Computed values

barium titanium oxide (BaTiO3) (P4mm, #99)
functional: r²SCAN
remark: a coarse k-mesh leaves it low
clamped-ion permittivity: 5.7
measured: BaTiO3 (tetragonal perovskite, P4mm): electronic permittivity = 5.3 (single crystal, ellipsometry)